Simulation summary

## ytterbium oxide selenide (space group P-3m1)
the Hubbard-I limit (on PBEsol, with multiplets scaled to measurement) results
charge-transfer energy from the filled bands to the 4f shell: 3.3 eV
valence of the lanthanide in the Hubbard-I limit: 3